First-principles data

DD-RSH-CAM gives Zr on Sc's site in Ca2ScSbO6 (space group P21/c) a (+1/−1) CTL above the VBM of 6.23 eV and a (+1/−1) CTL below the CBM of 1.26 eV.

DFT-r2SCAN predicts that BaNpMoO6 (space group P312) has a spacing between the uppermost valence band and the next one of like spin of 0.00 eV.

DFT-r2SCAN predicts that monoclinic ZnAg2SiO4 (space group Pc, monoclinic) has a formation energy relative to the convex hull of 15 meV/atom, a cohesive energy per atom of 4.51 eV atom⁻¹ and a density of 5.97 g/cm3.

Measurements on C16H12N2O8PtS4 (P-1) at ambient pressure find a volume of 11.49 Å³/atom (173 K, diffraction). rVV10 gives triclinic C16H12N2O8PtS4 (space group P-1, triclinic) (under 8 GPa) a volume per atom of 9.0 Å3/atom.

DFT-r2SCAN predicts that monoclinic Y6GeSe5 (space group C2/m, monoclinic) has an EFG tensor eigenvalue Vzz for Ge of 0.13 ×10²¹ V/m², an EFG asymmetry (Ge) of 0.01, a Ge NQCC (absolute value) of 0.632 MHz and a highest Ge NQR frequency of 0.105 MHz.

r2SCAN+rVV10 gives a hexagonal tungsten mononitride (10-10)/monoclinic Ag2SiS3(001) stack (remark: this method failed a lab check: work of separation) a work of separation W_sep of 0.450 J/m2.

r2SCAN+rVV10 predicts that tetragonal TiLi2Rb2S4 (space group P42/mcm, tetragonal) has a per-atom electron population of the occupied Rb(4p) states of 6.0, an occupied Rb 4p band center relative to the valence band maximum of -10.34 eV, a per-atom electron population of the occupied Ti(3d) states of 2.7, a per-atom electron population of the occupied S(3p) states of 5.0 and an occupied S 3p band center relative to the valence band maximum of -1.65 eV.

DFT-r2SCAN predicts that Nb3N2 (space group R-3c) has a Nb 4d partial density of states at the Fermi level per eV per Nb atom of 0.74 and a N 2p partial density of states at the Fermi level per eV per N atom of 0.10.